Computed values

According to r2SCAN, beta-erbium dihydride (Fm-3m, no. 225) has a CIE L* of 46, an a* coordinate in CIELAB color space of -15, a colour coordinate b* of -22 and a C* value in CIELAB color space of 27.
According to PET-MAD-S 1.6 (machine-learned potential), V2Ti4C3N3 (P3m1, no. 156) has a heat of formation of -1.4 eV/atom.
According to r2SCAN, ordered CsLaZn0.5Cd0.5S3 (Amm2, no. 38) has a heat of formation of -1.8 eV/atom.
At the r2SCAN level, Al2InRh3 (P4/mmm, no. 123) shows a heat of formation of -0.9 eV/atom.
At the vdW-DF3-opt2 level, In substituting for Ge (site 1 of 3) in SnGe7 (R3) (1 in 28) shows a near-Fermi-level density of states (DOS, window half-width ≈ 0.4 eV) of 0.258 states/eV per atom.
At the r2SCAN level, Na4AuTl (Fmmm) shows a wavelength of the dip in R(λ) of 700 nm and a minimum reflectance of the dip of 64 %.
According to r2SCAN, amorphous 62.8SiO2-16.3B2O3-20.9CaO (mol%) (remark: a learned potential made the glass) has a static dielectric constant ε0 of 5.486.
At the r2SCAN level, RhNiFe6 (Cmmm, no. 65) shows a Bader partial charge averaged over Fe sites of 0.21 e, a Bader partial charge averaged over Ni sites of -0.36 e and a Bader partial charge averaged over Rh sites of -0.89 e.
According to r2SCAN, the 193Ir nuclear gamma resonance (NGR) spectrum of CuIrTi2 (Cmcm, no. 63) has an isomer shift (IS) at the Ir site relative to Ir metal of 2.20 mm/s.
According to r2SCAN, GeNb2O6 (R3, no. 146) has an electron Fröhlich parameter αe of 5.80, a hole Fröhlich coupling constant of 7.01 and an effective LO phonon energy ħω_LO of 74 meV.
At the rev-vdW-DF2 level, a free-standing 2D crystal of ordered W0.5Mo0.5S0.5Se1.5 (Pm, no. 6) (2 ML) shows a harmonic average of the effective mass of holes over crystal directions of 1.380 m0.
At the r²SCAN with spin–orbit coupling level, electrons in Sn2SeS3 (Cm) shows a 300 K Seebeck coefficient when doped to 1e+18 carriers per cubic centimeter of -546 μV K⁻¹, a 300 K Seebeck coefficient when doped to 1e+19 carriers per cubic centimeter of -350 μV K⁻¹, a 300 K Seebeck coefficient when doped to 1e+20 carriers per cubic centimeter of -166 μV K⁻¹ and a 300 K Seebeck coefficient when doped to 1e+21 carriers per cubic centimeter of -46 μV K⁻¹.
According to r2SCAN, HfTi2Ni3PdAs4 (Pm) has a Fermi-level density of states of 0.18 per eV per atom.
According to r2SCAN, Ca2AgCoN2 (Pmmm) has a conduction-band effective mass of 0.68 m0.
According to r2SCAN, AuNi2Ta2 (P4/mbm, no. 127) has a bulk modulus B0 of 231 GPa.
According to r²SCAN+U+rVV10, W2K4OCl10 (I4/mmm, no. 139) has a mean atomic volume of 26 Å3/atom. Measurements on W2K4OCl10 (I4/mmm) find a volume of 26.40 Å³/atom (diffraction).